According to r2SCAN, AuCu3-type PrSn₃ (remark: 4f moments left out) has a net magnetic moment of 0.00 μB per atom.

At the r²SCAN+rVV10, harmonic level, Cs2PoI6 (Fm-3m) (element: Cs) shows a lowest optical phonon at Γ (negative if imaginary) by r2SCAN of 9 cm⁻¹, a highest phonon at Γ without the LO shift by r2SCAN of 142 cm⁻¹, a lowest phonon among the waves that double the cell (negative if imaginary) by r2SCAN of 11 cm⁻¹, a most imaginary phonon (negative, or 0 if there is none) by r2SCAN of 0 cm⁻¹, a top of the phonon spectrum by r2SCAN of 160 cm⁻¹ and a mean phonon frequency by r2SCAN of 62 cm⁻¹.

At the r2SCAN level, Al1 Ge1 Pd1 (F4̄3m, No. 216) shows a volume of 17.2 Å³ per atom.

At the r²SCAN+rVV10 level, a (112)-oriented surface of S2 Sr1 (I4/mcm, No. 140) (alternate slab termination) shows a surface energy of 0.73 J/m².

According to G0W0 from r²SCAN, Cd1 Na1 O6 Sb3 (P3, No. 143) has a least direct gap by G0W0 from r2SCAN of 3.19 eV and an excess of the least direct gap over the band gap by G0W0 from r2SCAN of 0.00 eV.

According to HSE06, wurtzite AlN (P6₃mc, No. 186) (+1.2% (0001) biaxial strain) has a theoretical smallest direct gap of 5.228 eV. When unstrained AlN (P63mc) is measured, the band gap is 6.0 eV (direct).

At the PBEsol level, rocksalt MgSe (Fm3̄m, No. 225) shows a volume of 20.2 Å³ per atom.

According to r2SCAN, In1 Na1 O2 (R3̄m, No. 166) has a formation energy of -1.88 eV per atom.

According to PBEsol, Al1 Ga2 N3 (P3m1, No. 156) (+1% (0001) biaxial strain) has a lowest optical phonon at the zone centre (negative if imaginary) of 123.8 cm⁻¹, a mean lattice thermal conductivity at 300 K of 115.0 W/(m K), a lattice thermal conductivity across the c axis at 300 K of 129.8 W/(m K), a lattice thermal conductivity along the c axis at 300 K of 85.18 W/(m K) and a mean lattice thermal conductivity at 300 K with a single isotope of each element of 126.3 W/(m K).

At the SevenNet-0 (machine-learned potential) level, Sr4Te3Se (Pm-3m) shows a longitudinal speed of sound in a polycrystal of 3.570 km/s, a transverse speed of sound in a polycrystal of 2.014 km/s and an elastic Debye temperature of 201.3 K.

According to r2SCAN, Mn1 Pd1 Rh1 (P4/nmm, No. 129) has a formation energy of -0.32 eV per atom.

At the WC level, Ru4 Sc1 Zr3 (Im3̄m, No. 229) (remark: doubtful: it includes the strain energy of another functional's geometry) shows an energy of mixing from ZrRu and ScRu in the Pm-3m structure of -49.75 meV/atom.

According to r2SCAN, B1 Ca1 Eu2 N3 (P4/mmm, No. 123) has a bulk modulus of 82 GPa.

At the PBEsol level, rhombohedral Al4C3 (R-3m) shows a volume of 11.5 Å³ per atom. Experiment gives Al4C3 (R-3m) a volume of 11.42 Å³/atom (diffraction).

At the r²SCAN+U level, NiCoFe4O8 (C2/m) shows a density of 5.30 g/cm³ and an energy above competing phases of 0 meV/atom.

At the r2SCAN level, Al3 Pt2 (P3̄m1, No. 164) (+3% (0001) biaxial strain) shows a theoretical band gap of 0.00 eV.

At the r²SCAN+rVV10 level, Cu2 Na1 Nb1 S4 (Ama2, No. 40) shows a net magnetic moment of 0.00 μB per atom.

At the r2SCAN level, Na2CoMnO4 (P2/m) shows a formation energy of -1.80 eV per atom.

At the HSE06 level, hexagonal-diamond Ge (P63/mmc) (at 6 GPa) shows a theoretical smallest direct gap of 0.517 eV.

According to LDA, Br2 Cs1 F1 (P4/mmm, No. 123) (+2% (001) biaxial strain) has a theoretical band gap of 1.67 eV.

At the r²SCAN+rVV10 level, BaIr (P63/mmc) shows a formation energy of -0.26 eV per atom.

According to r2SCAN, Mg2 Pb1 Pd4 Si1 (R3̄m, No. 166) has a density of 9.03 g/cm³, an energy above competing phases of 73 meV/atom, a cohesive energy of 3.97 eV/atom and a states at Fermi level of 0.31 per eV per atom.

According to r²SCAN+rVV10, Cu2 I3 Rb1 (Cmcm, No. 63) has a net magnetic moment of 0.00 μB per atom.

At the r²SCAN0 level, Be1 F4 Li2 (R3̄, No. 148) shows a net magnetic moment of 0.00 μB per atom.

At the r²SCAN+U level, dolomite-type SrSn(BO₃)₂ (R3̄, No. 148) shows a formation energy of -2.71 eV per atom.

According to rev-vdW-DF2, W2 Zr1 (Fd3̄m, No. 227) has a theoretical band gap of 0.00 eV. As measured, it has a band gap of 0 eV (a metal, no gap).

At the r2SCAN level, Ag1 Ba2 In1 Te4 (I4̄2m, No. 121) shows a density of 6.19 g/cm³, an energy above competing phases of 63 meV/atom and a cohesive energy of 3.50 eV/atom.

At the r2SCAN level, Cs1 F3 N1 V1 (R3m, No. 160) shows a density of 1.34 g/cm³, an energy above competing phases of 360 meV/atom and a cohesive energy of 4.46 eV/atom.

At the r2SCAN level, Be1 Si1 Sr1 (Imma, No. 74) shows a net magnetic moment of 0.08 μB per atom.

According to PBEsol, F6 Na1 Sb1 (P312, No. 149) has a volume of 15.3 Å³ per atom. Measurements on F6 Na1 Sb1 (Fm-3m) find a volume of 17.13 Å³/atom (diffraction).

According to VASP (PBEsol with hybrid band edges), MoS2, doped with 10^19 cm⁻³ Nb, grown at 700 °C with anion share 0 (remark: an upper limit) has a log10 of the compensating charge per cm³ of 12.

According to PBE+U, Cr1 Ge1 O5 Sr1 (C2/c, No. 15) has a largest spin moment on one atom of 2.400 μB.